Calculated properties

formula, symmetry, system, functional, remark, bulk resistivity at room temperature [μΩ·cm], measured
Na, Im-3m, -, r²SCAN, -, 3.0, "resistivity = 4.6 μΩ cm (bcc, 293 K)"
K5Li5Sb2, P3m1, -, r²SCAN, -, 12.5, -
rocksalt yttrium monobismuthide, -, -, PBEsol, -, 20.4, "resistivity = 20 μΩ cm (single crystal, 300 K, four-probe)"
AuPtSb2Sc2, P-4m2, -, r²SCAN, -, 122.7, -
Cr3Si-type Nb3Sb, -, 9 GPa, r²SCAN, doubtful, 59.4, "Nb3Sb (Pm-3n) at ambient pressure: resistivity = 70 μΩ cm (single crystal, 295 K, spot-welded leads)"
ScZr3, Pm-3m, -, r²SCAN, doubtful, 78.0, -
fcc iridium, -, -, PBEsol, -, 4.3, "resistivity = 4.9 μΩ cm (fcc, 298 K)"
Ga2PSb, R-3m, -, PBEsol, -, 22.7, -